DFT results

According to PET-OMat-S (machine-learned potential), Al2NbRu (I-4m2, #119) has a mean atomic volume of 15.4 Å³ per atom.

According to DFT (PBE), BiGaIn2S6 (R3, #146) has a mean atomic volume of 23.1 Å³ per atom.

At the DFT (PBE) level, geversite (PtSb2) shows a mean atomic volume of 23.4 Å³ per atom. In the lab, it shows a volume of 22.28 Å³/atom (diffraction).

At the DFT (PBEsol) level, LiAsP2O7 (P21) shows a mean atomic volume of 13.4 Å³ per atom.